Compound	Symmetry	System	Method	Remark	Result	measured
2H-molybdenum sulfoselenide	P6₃mc	vacant Mo site, in the growth limit that most favours this defect	r2SCAN+rVV10 with HSE06 band edges	-	defect formation enthalpy with the Fermi energy at midgap 3.93 eV	-
CaMg₅Bi₄	P-3m1	-	r2SCAN	-	ρ_calc 5.726 g/cc; avg. NN distance r_NN 2.974 angstrom; lattice parameter a 4.702 angstrom; unit-cell edge length c 15.11 angstrom; mean distance d_avg of the 7 nearest atoms from the Bi site 3.061 angstrom	-
LaY₂As₃	P-3m1	-	r2SCAN+rVV10	-	real permittivity ε′ at 633 nm 8.4; Im(ε) at 633 nm 9.7	-
Sr₂NiPt₄Sb₃	P-4m2	-	r2SCAN	-	ρ × λ (worst axis) 40.3 ×10⁻¹⁶ Ω m²; transport spin polarisation 26 %	-
CuCrHfSe₄	Imma	-	r2SCAN	-	ρ_calc 6.66 g/cc; energy above the convex hull of competing phases 5 meV atom⁻¹; cohesive energy E_c 4.42 eV atom⁻¹	-
CaGa	Cmcm	-	r2SCAN	-	average QTAIM atomic volume of Ca 16.0 Å³; average QTAIM atomic volume of Ga 35.5 Å³	-
I4/mmm Pt₂Si(112)/Fm-3m TaN(100), coincidence cell 2	-	-	r2SCAN+rVV10	-	W_sep 2.53 J m-2; shortest interfacial contact distance 2.52 angstrom; contact potential difference Φ(Pt₂Si) − Φ(TaN) 2.18 eV	-
CsPt(SO₄)₂	P-1	-	r2SCAN	-	electric field gradient (EFG) V_zz at cesium nuclei 3.17 ×10²¹ V/m²; EFG asymmetry parameter η at the Cs site 0.98; modulus of the cesium nuclear quadrupole coupling e²Qq/h 0.263 MHz; highest NQR transition frequency for Cs 0.050 MHz; electric field gradient (EFG) V_zz at sulfur nuclei -5.07 ×10²¹ V/m²; EFG asymmetry parameter η at the S site 0.92	-
L21 Zr₂TiAl	-	(1 1 1)-oriented surface, terminated by half a plane of Ti, with Zr beneath	r2SCAN	-	surface energy 1.9 J m-2	-
perovskite-type Sc₃InB	-	spin-orbit: if heavy	anisotropic Eliashberg theory in r2SCAN	-	superconducting transition temperature from anisotropic Eliashberg theory in r2SCAN, including any correction for spin-orbit coupling 3.9 K	-
MgCd3Te4	P-43m	Mg vacancy	r2SCAN+rVV10 with HSE06 band edges	further charges may be stable	full width at half maximum of the emission band at 300 K for electron capture at charge -1 0.34 eV	-
CrPd₁₅Sn₄	P4/mmm	-	r2SCAN	-	density of states at the Fermi level 0.44 per eV per atom	-
SrMg₂UN₄	Fmm2	(1 1 0)-oriented surface	r2SCAN	-	surface energy 1.3 J m-2	-
Sr₆Au₃P	P2₁/c	-	r2SCAN	-	electronic density of states N(E_F) with SO coupling 0.54 per eV per atom	-
1T-molybdenum(IV) selenide	-	-	r2SCAN-L	doubtful: it includes the strain energy of another functional's geometry	formation energy from the elements -0.5 eV atom⁻¹	MoSe2 (P63/mmc): formation enthalpy = -234.2 kJ/mol (powder, 298.15 K, fluorine-combustion calorimetry)
CdZn₃O₄	Pmn2₁	-	r2SCAN	-	Kurtz–Perry effective second-harmonic generation coefficient d_KP 24.0 pm/V; maximum second-order NLO coefficient d for co-polarized fundamental and SH waves 46.4 pm/V; nonlinear optical Miller delta δ_M 0.379 pm/V	-
Hf₆C₄P	Cmcm	-	r2SCAN	-	ρ × λ (worst axis) 101 ×10⁻¹⁶ Ω m²	-
Y₅Se₇	C2/m	-	r2SCAN+rVV10	-	absorptive part of the interband relative permittivity at 3 eV 1.8; absorptive part of the interband relative permittivity at 5 eV 9.6	-
Sc3MgRh4	R-3m	-	r2SCAN	-	d_NN(Sc–Rh) 2.70 angstrom; d_NN(Mg–Rh) 2.76 angstrom	-
BaSr₂(BO₃)₂	C2/m	-	r2SCAN	-	C11 147 GPa; C12 23.9 GPa; C13 26.8 GPa; C22 157 GPa; C23 39.3 GPa; C33 44.8 GPa	-
Rb3LiTl4Cl8	C2/m	-	r2SCAN+rVV10	-	Cl 3p-band center vs. VBM (occupied states) -1.61 eV	-
BiSCl	P63mc	-	rev-vdW-DF2	-	lowest zone-center optical phonon frequency (negative if imaginary) 19.32 cm-1; average κ_L at 300 K 2.493 W m-1 K-1; phonon thermal conductivity κ_ph in the plane normal to c at 300 K 3.383 W m-1 K-1; lattice contribution to the c-axis thermal conductivity at 300 K 0.715 W m-1 K-1; directionally averaged lattice thermal conductivity at 300 K without isotope scattering 2.501 W m-1 K-1	-
Mo (molybdenum)	-	slab cut parallel to the (001) plane, roughly 8 angstroms thick	HSE06	-	WF 4.2 eV	-
ZnSbAs	P3m1	at the lattice parameters of HgSbAs	MS0	doubtful	average electron speed at the Fermi level 8.456 10⁵ m/s	-